Curie temperature, by material and method

hollandite-type RbCr4O8
- calculated, DFT-r2SCAN: 547 K
- lab: 295 K

EuCl2 (Pnma)
- calculated, r²SCAN+U: 5 K
- lab: 1.64 K

quadruple perovskite Cu3Mn4ThO12
- calculated, DFT-r2SCAN: 530 K
- lab: 450 K (CaCu3Mn4O12 type, approximate)
- lab: 430 K

pyrochlore Lu2V2O7
- calculated, r²SCAN+U+rVV10 fit to orders, Monte Carlo: 60 K
- calculated, HSE06 fit to orders, Monte Carlo, by the fit to orders in HSE06: 36 K
- calculated, r²SCAN+U fit to orders, Monte Carlo: 60 K
- calculated, r²SCAN+U: 60 K
- lab: 74 K (pyrochlore)

CrSiTe3 (R-3)
- calculated, r²SCAN+rVV10: 98 K
- calculated, r²SCAN+rVV10 fit to orders, Monte Carlo: 66 K
- lab: 33 K (bulk, approximate)
- lab: 32 K

NiPtF6 (R-3)
- calculated, r²SCAN+U: 11 K
- calculated, HSE06 fit to orders, Monte Carlo, by the fit to orders in HSE06: 7 K
- lab: 8 K

double perovskite Ca2FeOsO6 (P21/c)
- calculated, r²SCAN+U: 243 K
- lab: 320 K

CsMnF4 (P4/n)
- calculated, r²SCAN+U: 60 K
- lab: 18.9 K

M-type hexaferrite CaFe12O19
- calculated, r²SCAN linear response, Monte Carlo: 756 K
- lab: 718 K (magnetoplumbite, stabilized with some La2O3)

6H-RbNiF3
- calculated, r²SCAN+U: 106 K
- lab: 145 K (6H)
- lab: 139 K (from magnetic and optical data, on a single crystal)